Calculated properties

DFT (PBEsol) run on LaNaSeSO8 (space group P3m1) (remark: doubtful) finished: hole conductivity effective mass (directional harmonic mean) = 2.364 m_0
r2SCAN meta-GGA run on trirutile ZnTa2O6 finished: hole conductivity effective mass (directional harmonic mean) = 1.888 m_0
TASK run on 3R-MoS2 finished: hole conductivity effective mass (directional harmonic mean) = 0.737 m_0 [observed: MoS2 (2H, P63/mmc): hole mass = 0.8 m_e (in the basal plane, 20 K, ARPES)]
DFT-LDA run on ordered In0.25Sc0.75N (space group Imm2), lattice fixed to that of GaSc3N4 finished: hole conductivity effective mass (directional harmonic mean) = 0.524 m_0
SG4 run on CdSiBr6 (space group R-3) (remark: doubtful) finished: hole conductivity effective mass (directional harmonic mean) = 1.133 m_0
MS2 run on Sc2InN3 (space group I4/mmm) finished: hole conductivity effective mass (directional harmonic mean) = 0.471 m_0
r2SCAN meta-GGA run on Cs2AlH5 (space group P4/mmm) finished: hole conductivity effective mass (directional harmonic mean) = 1.048 m_0
HSEsol run on wurtzite AlN (space group P63mc), +4.5% shear strain between [1-100] and [11-20] (remark: doubtful: the result may have an error that comes from the set-up or the analysis) finished: hole conductivity effective mass (directional harmonic mean) = 0.689 m_0
HLE17 run on ordered Mg0.25Zn0.75Se0.25Te0.75 (space group R3m) finished: hole conductivity effective mass (directional harmonic mean) = 0.349 m_0
rVV10 run on SrPbO2 (space group Pmc21) finished: hole conductivity effective mass (directional harmonic mean) = 0.305 m_0, maximum zone-centre vibrational frequency of the computational cell = 290.1 1/cm
HSE06+D3 run on C18H8N4O2 (space group C2/m), external pressure of 2 GPa (remark: doubtful) finished: hole conductivity effective mass (directional harmonic mean) = 1.660 m_0
DFT (PBEsol) run on CaMgO4 (space group P-1), P-1 ordering, 58% unlike pairs finished: hole conductivity effective mass (directional harmonic mean) = 2.051 m_0, configurational energy (P21/c ordering taken as zero) = 13.21 meV atom⁻¹